{"compound": "ZnP2S6", "space_group": "No. 15", "system": "N(S), site 8f at 0.15 0.44 0.58, in the growth that favours it most", "method": "r2SCAN with HSE06 band edges", "remark": "further charges may be stable", "formation energy with the Fermi level at midgap [eV]": 1.12}
{"compound": "Y2ScAl2", "space_group": "No. 71", "method": "r2SCAN meta-GGA", "V_zz(Sc) [×10²¹ V/m²]": 5.91, "η_Q(Sc)": 0.51, "magnitude of the Sc quadrupole coupling constant [MHz]": 31.5, "highest nuclear quadrupole resonance frequency of scandium [MHz]": 6.56}
{"compound": "C8H6O6Pb", "space_group": "No. 2", "method": "r2SCAN+rVV10 shifted to the HSE06 gap", "RI (long-wavelength limit)": 1.89, "high-frequency dielectric constant ε_∞": 3.59, "real part of the complex refractive index at 589 nm": 1.95, "zero-frequency electronic birefringence Δn(0)": 0.354, "birefringence at a wavelength of 589 nm": 0.408, "ν_d": 20}
{"compound": "BaGa4O7", "space_group": "No. 62", "method": "r2SCAN meta-GGA", "calculated density [g/cm3]": 5.19, "energy above the lowest-energy combination of other phases [meV per atom]": 43, "atomization energy per atom [eV atom⁻¹]": 5.05}
{"compound": "In2Ga3P3S3", "space_group": "No. 25", "system": "at 300 K", "method": "r2SCAN meta-GGA", "phonon frequency below which 50% of the heat is carried for a grain size of 100 nm [1/cm]": 75, "phonon frequency below which 90% of the heat is carried for a grain size of 100 nm [1/cm]": 167}
{"compound": "CsTlRu2O8", "space_group": "No. 12", "method": "HSE06 hybrid DFT", "maximum magnitude of the atomic-sphere moment μ(Ru) [μ_B]": 0.38, "maximum magnitude of the atomic-sphere moment μ(O) [μ_B]": 0.10}
{"compound": "GdCuO2", "space_group": "R-3m", "method": "r2SCAN meta-GGA", "heat of formation [eV atom⁻¹]": -2.5}
{"compound": "Rb4(O2)3", "space_group": "No. 1", "method": "r2SCAN meta-GGA", "remark": "may be too low, without LO-TO splitting", "frequency of the highest phonon mode [1/cm]": 1085}
{"compound": "NaCm(SeO4)2", "space_group": "No. 2", "method": "r2SCAN meta-GGA", "separation of the two highest valence bands in the VBM spin channel [eV]": 0.01}
{"compound": "Ba2CrO4", "space_group": "No. 62", "system": "v(O)^0, site 8d at 0.19 0.0 0.65, O-rich", "method": "r2SCAN+U", "change in net magnetisation [μ_B]": 0.0}
{"compound": "Pt2AuIn4", "space_group": "No. 166", "method": "r2SCAN meta-GGA", "shear modulus μ [GPa]": 21.3, "Young's modulus [GPa]": 59.5, "Poisson's ratio (μ)": 0.40, "calculated density [g/cm3]": 11.4, "B [GPa]": 97.5, "universal anisotropy index A^U": 1.8}
{"compound": "TlAgSe2", "space_group": "P-31m", "method": "BEEF-vdW", "volume per atom [Å^3/atom]": 31, "measured": "volume 28.01 Å³/atom (diffraction)"}
{"compound": "ScPd6Tl", "space_group": "No. 123", "method": "r2SCAN meta-GGA", "resistivity–mean free path product along the worst axis [×10⁻¹⁶ Ω m²]": 17.1}
{"compound": "Ta5Mo2", "space_group": "No. 2", "method": "r2SCAN meta-GGA", "D(E_F) [per eV per atom]": 0.97}
{"compound": "Ba2LaAu6", "space_group": "No. 191", "method": "r2SCAN meta-GGA", "elastic modulus c11 [GPa]": 106, "elastic modulus c12 [GPa]": 83.1, "elastic modulus c13 [GPa]": 38.6, "elastic modulus c33 [GPa]": 60.3, "elastic modulus c44 [GPa]": 18.3}
{"compound": "MnFeNi6", "space_group": "No. 123", "method": "MEAM (force field)", "stiffness matrix element C44 [GPa]": 100.8, "ν_VRH": 0.305, "longitudinal acoustic velocity (polycrystalline average) [km s⁻¹]": 5.830, "polycrystalline transverse sound velocity [km s⁻¹]": 3.088, "θ_D from the mean sound velocity [K]": 458.3}
{"compound": "Fe4CoIrSi2", "space_group": "No. 115", "method": "r2SCAN meta-GGA", "remark": "metallic, and in good metals electrons carry most of the heat", "bulk modulus divided by modulus of rigidity": 2.40, "longitudinal sound velocity [km s⁻¹]": 6.07, "transverse sound velocity [km s⁻¹]": 3.14, "Debye sound velocity v_D [km s⁻¹]": 3.52, "Debye temperature θ_D [K]": 464, "minimal lattice thermal conductivity (k_min) [W m⁻¹ K⁻¹]": 1.3}
{"compound": "YSe(100) (Fm-3m) on Nd2O2S(0001) (P-3m1)", "method": "r2SCAN+rVV10", "remark": "this method failed a lab check: work of separation", "interface separation energy [J m⁻²]": 0.89}
{"compound": "AgCuS", "space_group": "Pnma", "system": "(110) surface, ending in Ag over Cu2S2", "method": "r2SCAN meta-GGA", "surface energy σ [J m⁻²]": 0.3}
{"compound": "BaSr4Te5", "space_group": "No. 12", "method": "DFT (PBEsol)", "theoretical bandgap [eV]": 1.5}
{"compound": "Gd2V2O7", "space_group": "C2", "method": "r2SCAN+U", "theoretical a_V (lowest direct gap) [eV]": -1.15, "fractional change in magnetic moment per fractional change in volume": 0.06, "B [GPa]": 118}
{"compound": "Sc4IrBi", "space_group": "P21/m", "method": "r2SCAN meta-GGA", "spontaneous magnetization [T]": 0.10, "DOS spin polarization at E_F [%]": 20}
{"compound": "FeAl2Si", "space_group": "P63/mmc", "system": "(10-10) surface, no spin", "method": "r2SCAN meta-GGA", "surface energy σ [J m⁻²]": 1.4}
{"compound": "Bi3SbTe6", "space_group": "P21/m", "method": "r2SCAN meta-GGA", "lattice parameter along the a axis [Å]": 13.17, "b-axis lattice constant [Å]": 4.375, "c-axis length [Å]": 13.61}